Calculated properties

Ba$_3$SbN [#160] by r²SCAN+rVV10 -> ΔE$_f$ -1.1 eV per atom
ZrLiS$_2$ [#166] by r²SCAN+rVV10 -> energy width ΔE of the transparent range above the lowest plasmon resonance 0.70 eV, spectral bandwidth of optical hyperbolicity 1.08 eV, CIELAB chroma 28, L* colour parameter 44, redness (a*) 2, b* -28
hexagonal MnTe, transition: Néel by r²SCAN+rVV10 fit to orders, Monte Carlo -> Néel temperature T$_N$ from a fit to the energies of magnetic orderings 412 K [lab value: Néel temperature = 307 K (thermopower in magnetic field)]
Pb$_6$S$_5$Se [#12], under 4 GPa pressure by mBJ (remark: doubtful: the k-points may have missed a band edge, or a crossing of bands) -> calculated band gap 0.7 eV
PdF$_3$ [#148] by HSE06 hybrid DFT -> maximum atomic magnetic moment μ$_{max}$ 1.45 μ_B, magnetization 0.22 T, ferromagnetic stabilization energy relative to the lowest competing magnetic order 2 meV per magnetic atom [lab value: ordered moment = 1.75 μB (powder, for Pd, neutron diffraction), saturation moment per atom = 0.225 μB (LiSbF6 type, 4.2 K, magnetization vs 1/H)]
IrOs$_4$Hf$_5$ [#123] by DFT (PBE) -> calculated band gap 0.0 eV
zinc-blende ZnSe [F-43m], +2% biaxial strain in the (111) plane by DFT (PBEsol) -> lowest zone-centre optic mode frequency (negative when imaginary) 199.1 cm^-1, lattice thermal conductivity at 300 K, averaged over x, y and z 16.71 W m⁻¹ K⁻¹, phonon thermal conductivity κ$_{ph}$ in the plane normal to c at 300 K 16.40 W m⁻¹ K⁻¹, κ$_L$,c(300 K) 17.32 W m⁻¹ K⁻¹, mean phonon thermal conductivity κ$_{ph}$ at 300 K, excluding phonon-isotope scattering 17.60 W m⁻¹ K⁻¹ [lab value: unstrained ZnSe (F-43m): thermal conductivity = 18 W/(m K) (polycrystal, CVD)]
MnZn$_3$ [#221] by DFT (PBEsol) (remark: not the ground state) -> D(E) averaged from about 0.2 eV below to about 0.2 eV above E$_F$ 0.560 states/eV per atom, average Fermi velocity 4.653 10⁵ m/s, near-E$_F$ spin polarization -12.58 %, maximum atom-resolved spin moment 2.551 μ_B [lab value: MnZn3 (α): ordered moment = 2.5 μB (for Mn, neutron diffraction)]
2H-NbLiS$_2$, under 12 GPa pressure by DFT (PBEsol) -> lowest zone-centre optic mode frequency (negative when imaginary) 84.76 cm^-1, lattice thermal conductivity at 300 K, averaged over x, y and z 24.82 W m⁻¹ K⁻¹, phonon thermal conductivity κ$_{ph}$ in the plane normal to c at 300 K 29.95 W m⁻¹ K⁻¹, κ$_L$,c(300 K) 14.57 W m⁻¹ K⁻¹, mean phonon thermal conductivity κ$_{ph}$ at 300 K, excluding phonon-isotope scattering 25.57 W m⁻¹ K⁻¹
Re$_2$Nb [#164] by DFT (PBE) (remark: doubtful: it includes the strain energy of another functional's geometry) -> ΔE$_f$ 0.0 eV per atom
LuScRh2 [Fm-3m] by phonons alone in PBEsol, at 300 K, with spin-orbit coupling -> ρ$_{ph}$(300 K) with SOC 4.01 μΩ-cm, electron mean free path at 300 K including spin-orbit coupling 41.6 nm
TcLi$_2$Cl$_6$ [#12] by r2SCAN meta-GGA -> maximum atomic magnetic moment μ$_{max}$ 2.09 μ_B, magnetization 0.00 T, ferromagnetic stabilization energy relative to the lowest competing magnetic order -5 meV per magnetic atom